Simulation summary

r²SCAN predicts that ScPdBi (P6_3/mmc, hexagonal) (remark: the magnetic order is undecided) has a largest atomic moment of 0.35 μB, a magnetisation of 0.10 T, a size of the spin polarisation at Fermi level of 6 % and a lead of parallel spins over the best other order of 2.3 meV per magnetic atom.
r²SCAN+rVV10 predicts that Ta2S5 (P2_1/m, monoclinic) has a largest atomic moment of 0.32 μB, a magnetisation of 0.00 T and a lead of parallel spins over the best other order of -33 meV per magnetic atom.
r²SCAN+U predicts that DyMn2O5 (Pbam) (remark: 4f moments left out) has a largest atomic moment of 3.27 μB, a magnetisation of 0.00 T and a lead of parallel spins over the best other order of -7 meV per magnetic atom. Measurements on it find an ordered moment of 7.47 μB (orthorhombic Pbam (weakly distorted to Pm), LT commensurate magnetic phase, for Dy, 2 K, single crystal neutron diffraction).
r²SCAN gives La4Ir6O19 (I23, cubic) (remark: the magnetic order is undecided) a largest atomic moment of 0.62 μB, a magnetisation of 0.00 T, a size of the spin polarisation at Fermi level of 0.00 % and a lead of parallel spins over the best other order of -5 meV per magnetic atom.
r²SCAN+U predicts that Ga7RhMo8O32 (Fmm2, orthorhombic) (remark: the magnetic order is undecided) has a largest atomic moment of 0.56 μB, a magnetisation of 0.00 T and a lead of parallel spins over the best other order of -7 meV per magnetic atom.
HSE predicts that NiO (P6_3/mmc, hexagonal) has a largest atomic moment of 1.67 μB, a magnetisation of 0.00 T and a lead of parallel spins over the best other order of -82 meV per magnetic atom. In the lab, NiO (NaCl type) shows an ordered moment of 1.8 μB (for Ni, low temperature, neutron diffraction).
r²SCAN gives Gd6WO12 (R-3, rhombohedral) a largest atomic moment of 6.83 μB, a magnetisation of 0.00 T and a lead of parallel spins over the best other order of -5 meV per magnetic atom.
r²SCAN gives Ti4NiBi2 (I4/mcm, tetragonal) a largest atomic moment of 0.50 μB, a magnetisation of 0.00 T, a size of the spin polarisation at Fermi level of 0.00 % and a lead of parallel spins over the best other order of -13 meV per magnetic atom.
r²SCAN+rVV10 predicts that Sc3HfC3 (I4_132, cubic) (remark: the magnetic order is undecided) has a largest atomic moment of 0.06 μB, a magnetisation of 0.11 T and a size of the spin polarisation at Fermi level of 2 %.
r²SCAN+U predicts that LaCrO3 (R-3c) has a largest atomic moment of 2.37 μB, a magnetisation of 0.00 T and a lead of parallel spins over the best other order of -68 meV per magnetic atom. In experiments on LaCrO3 (orthorhombic perovskite, Pnma), the ordered moment is 2.5 μB (for Cr, neutron diffraction).
r²SCAN gives Sc9B (R-3m, rhombohedral) (remark: the magnetic order is undecided) a largest atomic moment of 0.47 μB, a magnetisation of 0.00 T, a size of the spin polarisation at Fermi level of 0.00 % and a lead of parallel spins over the best other order of -1 meV per magnetic atom.
r²SCAN predicts that RbNaCoMnSe3 (C2/m, monoclinic) has a largest atomic moment of 4.15 μB, a magnetisation of 0.00 T and a lead of parallel spins over the best other order of -182 meV per magnetic atom.